Simulation summary

Calculations on MnGe$_2$Se$_4$ (C2/m, no. 12) with HSE yield a calculated least direct gap of 1.29 eV. With r2SCAN with HSE06 band edges, we obtain for chlorine incorporated on the oxygen sublattice in ordered Mg$_{0.5}$Cd$_{0.5}$O (Cm, no. 8) (2a (0.31, 0, 0.46), allowed μ$_i$ giving the lowest defect ΔH$_f$) (remark: further charges may be stable) a formation energy with Fermi level at valence band top (charge +1) of -1.43 eV. With LDA+SOC, we obtain for CrPt$_2$Pd (P4/mmm, no. 123) a magnetic moment of 0.6 μB/atom. With HSE, we obtain for magnesium tin nitride (MgSnN$_2$) (P4/m, no. 83) a calculated least direct gap of 2.08 eV, a density of 4.35 g/cm³ and an energy above competing phases of 161 meV/atom. In experiments on MgSnN2 (alloy, Fm-3m), the band gap is 2.3 eV.